[r²SCAN] Ba7Ti2Ta4O21 in R-3m: c_V(298 K) = 0.322 J/(g K)
[r²SCAN] Y5C in R-3m: lattice parameter a = 3.603 angstrom, unit-cell edge length c = 45.43 angstrom, crystal density = 4.454 g/cm3, ⟨d_NN⟩ = 3.032 angstrom, minimum distance from C to its nearest neighbors = 2.479 angstrom, maximum first-shell C–neighbour separation r_max = 2.479 angstrom
[r²SCAN] ZrMnNi6 in P4/mmm: Zr 4d orbital occupancy per atom = 3.3, band center ε_4d − E_F of occupied Zr states = -3.14 eV, Mn 3d orbital occupancy per atom = 5.7, band center ε_3d − E_F of occupied Mn states = -2.67 eV, Ni 3d orbital occupancy per atom = 8.8, band center ε_3d − E_F of occupied Ni states = -2.09 eV
[r²SCAN] BaPtGe in P213: electric field gradient V_zz at Ba = -4.32 ×10²¹ V/m², asymmetry parameter η of the Ba EFG tensor = 0.00, abs(C_Q) for Ba = 24.7 MHz, highest pure quadrupole resonance frequency of barium = 12.3 MHz, electric field gradient V_zz at Ge = 9.82 ×10²¹ V/m², asymmetry parameter η of the Ge EFG tensor = 0.00
[r²SCAN] La3Ag3Zn8 in Immm: ε_2 at 0.5 eV excluding the intraband (Drude) term = 94, ε_2 at 0.75 eV excluding the intraband (Drude) term = 81, ε_2 at 1 eV excluding the intraband (Drude) term = 49, ε_2 at 1.25 eV excluding the intraband (Drude) term = 32, ε_2 at 1.5 eV excluding the intraband (Drude) term = 25, ε_2 at 2 eV excluding the intraband (Drude) term = 18
[r²SCAN] Nb2RhSi2 in C2/m: 4d-projected local density of states at the Fermi level per eV per niobium atom = 0.59, 4d-projected local density of states at the Fermi level per eV per rhodium atom = 0.35, 3p-projected local density of states at the Fermi level per eV per silicon atom = 0.081
[MACE-MPA-0 (machine-learned potential)] Sc2S2Se in Immm: G_VRH = 33.52 GPa, polycrystalline Young's modulus (Hill) = 81.42 GPa, Voigt-Reuss-Hill Poisson ratio ν_VRH = 0.214, aggregate compressional wave velocity V_P = 5.220 km s⁻¹, polycrystalline shear wave velocity = 3.147 km s⁻¹, θ_D^el = 365.0 K
[r2SCAN+rVV10] Pd(AsF6)2 in P-1: average self-force constant of Pd = 322 N/m, average self-force constant of As = 806 N/m, average self-force constant of F = 197 N/m
[r²SCAN] Sr2Au5Ge in I4mm: cell volume per atom = 25.4 Å3/atom
[HSE] scheelite-type CaMoO4 in I41/a, +3% uniaxial strain along [110]: lowest zone-center optical phonon frequency (negative if imaginary) = 118.2 cm⁻¹
[r²SCAN] amorphous O62.5Al25Si12.5, copper dopant on an aluminum site, averaged over sites (remark: the same calculation in HSE06 failed its lab check; a learned potential made the glass): (+/0) CTL above the VBM = -0.16 eV, (0/-) CTL above the VBM = 0.94 eV, (-/2-) CTL above the VBM = 3.32 eV
[r2SCAN with HSE06 band edges] Sm2Ti2O5S2 in I4/mmm, Ti on Sm's site, in the growth that favours it most (remark: further charges may be stable): charge-state 0 formation energy (E_F at the VB maximum) = 1.33 eV
[GGA-PBEsol] barium dititanate in Pmmn: lowest zone-center optical phonon frequency (negative if imaginary) = 66.99 cm⁻¹, ε_∞ (isotropic average) = 4.139, mean long-wavelength refractive index = 2.034
[r²SCAN] SrRh2GaSn in P4/nmm: nearest-neighbour Rh–Ga distance = 2.49 angstrom, nearest-neighbour Rh–Sn distance = 2.63 angstrom, nearest-neighbour Sr–Ga distance = 3.39 angstrom
[Ziman's formula (on r2SCAN's electron-phonon coupling, with PBEsol's spin-orbit correction)] Hf2Mo2C3 in C2/m: phonon-limited TCR at 300 K (r2SCAN, including any SOC correction) = 0.427 % per K
[r²SCAN] YNi4GaAl2 in R-3m: elastic modulus C33 = 163.6 GPa, elastic modulus C44 = 61.72 GPa, Voigt-Reuss-Hill Poisson ratio ν_VRH = 0.289, aggregate compressional wave velocity V_P = 5.688 km s⁻¹, polycrystalline shear wave velocity = 3.098 km s⁻¹, θ_D^el = 423.6 K
[HSE] substitutional Hf on the Ti site at the TiSi(101)/Si(001) interface, 1.69×10¹⁴ cm⁻² (remark: an idealized interface; the same calculation in r2SCAN failed its lab check): Φ_Bn = 0.59 eV, hole Schottky barrier height = 0.57 eV
[r²SCAN] SrCa2TeO6 in P21/c: stiffness coefficient c46 = -2.0 GPa
[r²SCAN] Y3Pd5Si in Imma: width of the hyperbolic frequency range = 0.00 eV, mean interband ε″ (800–2500 nm) = 37
[r2SCAN+rVV10] Y4AlSe2 in Cmcm: electric field gradient V_zz at Al = -0.84 ×10²¹ V/m², asymmetry parameter η of the Al EFG tensor = 0.56, abs(C_Q) for Al = 2.98 MHz, highest pure quadrupole resonance frequency of aluminum = 0.846 MHz, electric field gradient V_zz at Se = -2.30 ×10²¹ V/m², asymmetry parameter η of the Se EFG tensor = 0.24
[r²SCAN] YTc2 in P63/mmc: cell volume per atom = 18.3 Å3/atom [observed: volume = 18.43 Å³/atom (diffraction)]
[HSE] Cd4As3P5 in P1: formation energy = -0.15 eV per atom
[r2SCAN+rVV10] Bi2Sb2S3 in R-3m, at 300 kelvin: frequency ω at which the normalized cumulative κ_L reaches 50% = 44 cm⁻¹, frequency ω at which the normalized cumulative κ_L reaches 90% = 133 cm⁻¹
[r²SCAN] Al4SnO7 in Pmn21, (100) surface, ending in half a plane of SnO over AlO, from the bulk band edges: surface ionization potential (IP) = 6.32 eV
[r2SCAN+U] Ba10NiTi8NbO30 in I4/mmm: density of states at the Fermi energy = 0.11 per eV per atom
[r2SCAN+rVV10] CsThCuPo3 in Cmcm: magnetic moment per atom = 0.00 μB per atom
[r²SCAN] Fe2Ni5Ir in Pbam: J_s = 1.35 T, spin polarisation P(E_F) = -32 %
[r²SCAN] LiCoAs in P4/nmm: ε_2 at 633 nm = 13
[r²SCAN] Na4CeY3S8 in R-3m: Ce magnetic moment = 0.99 μB
[r²SCAN] BaCa5Mg6 in Cmmm: mean Bader atomic volume of barium = 34.0 Å^3, mean Bader atomic volume of calcium = 18.9 Å^3, mean Bader atomic volume of magnesium = 44.6 Å^3
[r2SCAN+rVV10 shifted to the HSE06 gap] Rb4BiF in Cmcm: calculated E_onset − E_g = 0.31 eV, direct absorption onset at α = 10 μm⁻¹ = 1.68 eV, direct absorption coefficient at 589 nm = 26 per μm, ideal solar conversion efficiency of a 0.5 micron thick PV cell without phonon-assisted absorption = 13.8 %
[r²SCAN] Ti2Co2Zn in P4/mbm (remark: metallic, and in good metals electrons carry most of the heat): K/G = 2.53, longitudinal speed of sound = 5.62 km s⁻¹, transverse sound velocity = 2.86 km s⁻¹, mean sound speed = 3.21 km s⁻¹, Debye temp. = 401 K, minimum lattice contribution to the thermal conductivity = 1.1 W/mK